{"compound": "ScVO4", "space_group": "P2/c", "method": "r2SCAN+rVV10", "density [g/cm³]": 4.39, "energy above competing phases [meV/atom]": 39, "cohesive energy [eV/atom]": 6.57, "experiment": "ScVO4 (I41/amd): density 3600 kg/m³, or 3.6 g/cm³"}
{"compound": "NaBiSe2", "space_group": "R-3m", "method": "r2SCAN+rVV10", "bulk modulus [GPa]": 41}
{"compound": "ZnO", "system": "under uniaxial strain of -1% in the [0001] direction", "method": "DFT (PBEsol)", "lowest optical phonon at the zone centre (negative if imaginary) [cm⁻¹]": 94.16, "mean lattice thermal conductivity at 300 K [W/(m K)]": 47.33, "lattice thermal conductivity across the c axis at 300 K [W/(m K)]": 45.29, "lattice thermal conductivity along the c axis at 300 K [W/(m K)]": 51.41, "mean lattice thermal conductivity at 300 K with a single isotope of each element [W/(m K)]": 52.68, "experiment": "unstrained ZnO (P63mc): thermal conductivity 0.6 W/(cm K), thermal conductivity 54 W/(m K) (single crystal, along c, 300 K); unstrained ZnO (wurtzite, P63mc): thermal conductivity 60 W/(m K) (in the basal plane)"}
{"compound": "Si2TeSe3", "space_group": "C2", "method": "r2SCAN meta-GGA", "net magnetic moment [μB/atom]": 0.00}
{"compound": "rock-salt CsCl", "method": "GW (G0W0 from PBE)", "calculated band gap [eV]": 7.57, "experiment": "CsCl (Pm-3m): band gap 8.3 eV"}
{"compound": "ScReB4", "space_group": "Cmmm", "method": "r2SCAN meta-GGA", "formation energy [eV/atom]": -0.62}
{"compound": "ZrWN", "space_group": "P3m1", "method": "PET-OMat-S (machine-learned potential)", "elastic constant C44 [GPa]": 72.42, "Poisson's ratio (Hill average)": 0.323, "longitudinal speed of sound in a polycrystal [km/s]": 5.476, "transverse speed of sound in a polycrystal [km/s]": 2.800, "elastic Debye temperature [K]": 387.1}
{"compound": "BaSb2O6", "space_group": "P-31m", "method": "r2SCAN+rVV10", "shear modulus [GPa]": 44, "Young's modulus [GPa]": 116}
{"compound": "RbClO4", "space_group": "P-3m1", "method": "r2SCAN+rVV10", "calculated least direct gap [eV]": 6.53}
{"compound": "YHfSb", "space_group": "I4/mmm", "method": "r2SCAN meta-GGA", "remark": "the magnetic order is undecided", "net magnetic moment [μB/atom]": 0.08}
{"compound": "U2CAs", "space_group": "R-3m", "method": "r2SCAN meta-GGA", "largest atomic moment [μB]": 1.91, "magnetisation [T]": 0.00, "size of the spin polarisation at Fermi level [%]": 0.0, "lead of parallel spins over the best other order [meV per magnetic atom]": -34}
{"compound": "PtCu3Al8", "space_group": "Pm-3m", "method": "r2SCAN meta-GGA", "density [g/cm³]": 5.17, "energy above competing phases [meV/atom]": 0, "cohesive energy [eV/atom]": 4.24, "states at Fermi level [per eV per atom]": 0.29}